Values from experiment

Q: What cell volume has been measured for CsCd13 (NaZn13 type, Fm-3c, Z = 8)?
A: 2700 Å³.

Q: What cell volume has been measured for Hg3AsSe4I (P63mc, 18 atoms per cell, single crystal, 293 K, single-crystal X-ray diffraction)?
A: 514 Å³.

Q: What cell volume has been measured for HoS (Fm-3m, 8 atoms per cell, diffraction)?
A: 163 Å³.

Q: What cell volume has been measured for CrNiP (Pnma, Z = 4, 298 K, powder X-ray diffraction)?
A: 140 Å³.

Task: give the experimental result for CsTaN2 (Fd-3m, 32 atoms per cell, 293 K, powder X-ray diffraction).
Answer: cell volume 677 Å³

Task: give the experimental result for MnIn2O4 (Fd-3m, Z = 8, powder).
Answer: cell volume 731 Å³

Q: What cell volume has been measured for Mn2VAl (L2_1 Heusler, Fm-3m, Z = 4, polycrystal, 298 K, as-cast, partial atomic disorder, X-ray diffraction)?
A: 206 Å³.

Q: What cell volume has been measured for SnS (Fm-3m, Z = 4, diffraction)?
A: 195 Å³.

Q: What cell volume has been measured for Ga2LiPt (filled CaF2 type, Fm-3m, Z = 4)?
A: 222 Å³.

Q: What cell volume has been measured for Y2O3 (cubic, Ia-3, Z = 16)?
A: 1190 Å³.

Task: give the experimental result for LiSmGe2 (Pnma, Z = 4, 200 K, diffraction).
Answer: cell volume 319 Å³

Q: What cell volume has been measured for KH2C4N3O (P21/c, Z = 4, 298 K, diffraction)?
A: 611 Å³.

Task: give the experimental result for Mg(OH)2 (C6 type, P-3m1, 5 atoms per cell).
Answer: cell volume 41 Å³

Task: give the experimental result for ZnH14C6N2O4 (Pbcn, Z = 4, 295 K, diffraction).
Answer: cell volume 983 Å³

Task: give the experimental result for KH2AsO4 (tetragonal, I-42d, 32 atoms per cell, 95 K, at the ferroelectric transition).
Answer: cell volume 410 Å³

Task: give the experimental result for Ti4Cu2O (Fd-3m, 112 atoms per cell, X-ray and neutron powder diffraction).
Answer: cell volume 1500 Å³